r2SCAN with spin–orbit coupling predicts that electrons in rhombohedral TbH2Br (R-3m) has a peak thermoelectric power factor per relaxation time at 300 K of 28 ×10¹⁰ W/(m K² s), a peak thermoelectric power factor per relaxation time at 600 K of 61 ×10¹⁰ W/(m K² s) and a peak thermoelectric power factor per relaxation time at 900 K of 83 ×10¹⁰ W/(m K² s).

r2SCAN+rVV10 with HSE06 band edges gives Ge4As2Te7(0001) (R-3m)/Mg3NF3(100) (Pm-3m) an E_v(film) - E_v(substrate) of 1.83 eV and an E_c(film) - E_c(substrate) of -3.49 eV.

r2SCAN+U gives monoclinic VMnCa2O7 (Cm) a Bader partial charge averaged over Ca sites of 1.65 e, a Bader partial charge averaged over Mn sites of 2.03 e, a Bader partial charge averaged over V sites of 2.30 e and a Bader partial charge averaged over O sites of -1.09 e.

r2SCAN with HSE06 band edges predicts that Sc_Er in rhombohedral ScEr3K4O8 (R-3m) (under the most favorable growth conditions for the defect) has a formation energy at the VBM for charge state 0 of 0.04 eV.

PBEsol predicts that AgAlTe2 (P-4m2) has a lowest ω_opt(Γ) (< 0 if imaginary) of 38.51 cm-1.

r2SCAN predicts that the (010) surface of Mg2TaN3 (Fddd) has a valence band maximum below the vacuum level of 4.45 eV.

r2SCAN+rVV10 with HSE06 band edges predicts that P_Hg in rhombohedral HgNa4P2 (R-3m) (under the most favorable growth conditions for the defect) has a formation energy at the VBM for charge state +1 of 0.40 eV, a formation energy at the VBM for charge state 0 of 0.85 eV and a formation energy at the VBM for charge state -1 of 2.27 eV.

HISS predicts that rhombohedral Al3Cu3Ru (R3m) has an atomic volume of 13.6 Å^3/atom.

r2SCAN predicts that orthorhombic PtPd2Ti (Amm2) has a ρλ figure of merit along the worst transport axis of 41.6 ×10⁻¹⁶ Ω m².

r2SCAN gives monoclinic CeBa2Li2O5 (C2/m) an elastic tensor component C11 of 126 GPa, an elastic tensor component C12 of 46.5 GPa, an elastic tensor component C13 of 53.9 GPa, an elastic tensor component C22 of 184 GPa, an elastic tensor component C23 of 55.4 GPa and an elastic tensor component C33 of 116 GPa.

r2SCAN predicts that orthorhombic In4NiLa (Cmcm) has a ΔE_f of -0.49 eV atom⁻¹.

r2SCAN gives TiCu5 (F-43m) a bulk modulus of 158 GPa.

r2SCAN shifted to the HSE06 gap gives LaBiO4 (P21/c) a calculated absorption onset energy minus bandgap of 0.32 eV, a direct optical absorption onset E_onset at 10 μm⁻¹ of 2.92 eV, a direct absorption coefficient at 589 nm of 0.00 per μm and a maximum theoretical PV efficiency for a 0.5-micrometer-thick absorber (direct absorption only) of 12.8 %.

r2SCAN gives tetragonal Sn4Pd3MgBa2 (P-4m2) a spectral extent of optical hyperbolicity of 0.00 eV and an average interband ε₂ between 800 and 2500 nm of 29.

HSE06 gives cubic Y2CaO4 (Fd-3m) a calculated direct band gap of 5.93 eV, a density of 4.25 g cm⁻³ and an energy relative to competing phases of 43 meV/atom.

r2SCAN+D4 gives rhombohedral dibismuth triselenide (R-3m) an atomic volume of 29.4 Å^3/atom. Experiment gives it a volume of 28.38 Å³/atom (diffraction).

r2SCAN predicts that orthorhombic ordered Sr0.5Ca0.5Zn (Pmc2_1) has a ρλ figure of merit along the worst transport axis of 36.1 ×10⁻¹⁶ Ω m².

r2SCAN+rVV10 gives monoclinic C8H20Cl4CuN2O4 (P2_1/c) an effective electron mass in the c direction of 2.6 m₀ and an electron effective mass along b of 2.9 m₀.

r2SCAN gives Li2ZrWN4 (Pmn21) a main component V_zz of the EFG tensor at Li of 0.16 ×10²¹ V/m², a η_Q(Li) of 0.44, an absolute value of the nuclear quadrupole coupling constant of lithium of 0.155 MHz, a highest Li NQR frequency of 0.080 MHz, a main component V_zz of the EFG tensor at Zr of 4.07 ×10²¹ V/m² and a η_Q(Zr) of 0.12.

r2SCAN gives monoclinic Ir2Rh4Fe3 (C2/m) a max. atomic-sphere spin moment m_s of 3.21 Bohr magnetons.

r2SCAN+rVV10 gives orthorhombic TiGeTe4 (Cmc2_1) an effective electron mass in the a direction of 0.37 m₀, an electron effective mass along b of 0.93 m₀ and an effective electron mass in the c direction of 1.0 m₀.

r2SCAN predicts that orthorhombic ZrBeSr2S5 (Cmc2_1) has a nearest-neighbour bond length d(Be–S) of 2.04 angstrom, a nearest-neighbour bond length d(Zr–S) of 2.51 angstrom and a nearest-neighbour bond length d(Sr–S) of 2.90 angstrom.

r2SCAN gives the (21-30) hexagonal Co3Mn2Th surface (P6/mmm) a surface energy σ of 1.76 J/m².

r2SCAN gives tetragonal Zn8Pt (I4/mmm) an elastic tensor component C11 of 160 GPa, an elastic tensor component C12 of 86.9 GPa, an elastic tensor component C13 of 95.7 GPa, an elastic tensor component C33 of 153 GPa, an elastic tensor component C44 of 34.6 GPa and an elastic tensor component C66 of 30.0 GPa.

r2SCAN gives orthorhombic GaPt5 (Cmmm) a 5d-projected electron count per Pt site in the occupied bands of 8.9, an occupied Pt 5d band centre relative to E_F of -3.49 eV, a 4s-projected electron count per Ga site in the occupied bands of 1.2, an occupied Ga 4s band centre relative to E_F of -7.73 eV, a 4p-projected electron count per Ga site in the occupied bands of 2.2 and an occupied Ga 4p band centre relative to E_F of -5.10 eV.

r2SCAN gives hexagonal Al6MnSi2 (P-62m) a Bader partial charge averaged over Mn sites of -3.33 e, a Bader partial charge averaged over Al sites of 1.38 e and a Bader partial charge averaged over Si sites of -2.48 e.

r2SCAN gives tetragonal MoSnMgO6 (P4_2nm) an in-plane (ab) electron effective mass of 1.6 m₀ and an effective electron mass in the c direction of 0.61 m₀.

r2SCAN shifted to the HSE06 gap gives rhombohedral gallium sesquioxide (R-3) a long-wavelength limit of the optical refractive index n_∞ of 1.89, a high-frequency dielectric constant ε_∞ of 3.58, a real part of the complex refractive index at 589 nm of 1.92, a long-wavelength birefringence of 0.046, a birefringence Δn at 589 nm of 0.048 and a reciprocal dispersive power of 48. In the lab, Ga2O3 (C2/m) shows a refractive index of 1.93. In the lab, Ga2O3 (β, C2/m) shows an electronic permittivity of 3.6.

r2SCAN+rVV10 predicts that Cd2Zn3S3Te2 (R3m) has an atomic volume of 25.1 Å^3/atom.

r2SCAN predicts that tetragonal AuRhCa2 (P4/mmm) has a ρλ figure of merit along the worst transport axis of 23.4 ×10⁻¹⁶ Ω m².

r2SCAN+rVV10 gives monoclinic Bi8K2Se13 (C2/m) a shear modulus G of 18 GPa and an elastic modulus (E) of 46 GPa.

HSE06 gives trigonal Mo2AgK3O8 (P-3m1) a calculated direct band gap of 4.87 eV and a calculated E_g^SOC of 4.73 eV.